According to DFT-r2SCAN, URhIn [P-62m, hexagonal] has an indium electric field gradient (V_zz) of 1.27 ×10²¹ V/m², a η_Q(In) of 0.08, an unsigned quadrupole coupling constant (QCC) of In of 23.8 MHz and a max. NQR freq. (In) of 3.96 MHz.
At the PET-OMat-S (machine-learned potential) level, LaRh2B2N [I4/mmm, tetragonal] shows a G_Hill of 81.81 GPa, an E_VRH of 215.1 GPa, a stiffness matrix element C11 of 275.9 GPa, a stiffness matrix element C12 of 151.7 GPa, a stiffness matrix element C13 of 144.2 GPa and a stiffness matrix element C33 of 310.1 GPa.
According to DFT-r2SCAN, Ca2AuP [Fm-3m] has a m*_DOS (electrons) of 1.6 mₑ, an effective density of states for electrons at T = 300 K of 4.9e+19 per cm³, an energy difference between the first and second conduction bands of 1.05 eV, a hole effective mass of 0.13 mₑ, a hole DOS mass m_dh of 0.51 mₑ and an effective density of states for holes at T = 300 K of 9.1e+18 per cm³.
According to DFT-r2SCAN, Co2Pt3 [I4/mmm, tetragonal] has a resistivity–mean free path product along the worst axis of 15.0 ×10⁻¹⁶ Ω m² and a spin polarization of the current of 42 %.
Measurements on RbFeMo2O8 (P-3) find an ordered moment of 3.9 μB (for Fe). According to DFT-HSE06, rubidium iron molybdate [P-3m1, trigonal] has a Fe spin moment of 4.09 μ_B.
At the DFT-r2SCAN level, Au5Zn4Sn [P4/mmm, tetragonal] shows an average Bader charge of Au of -0.60 e, an average Bader charge of Zn of 0.64 e and an average Bader charge of Sn of 0.47 e.
At the DFT-r2SCAN level, Pd6Zn2B [Fm-3m, cubic] shows an interband ε_2 at 3 eV of 8.6 and an interband ε_2 at 5 eV of 5.9.
At the DFT-r2SCAN level, SrPt(PO4)2 [C2/c] shows a theoretical energy band gap of 2.09 eV.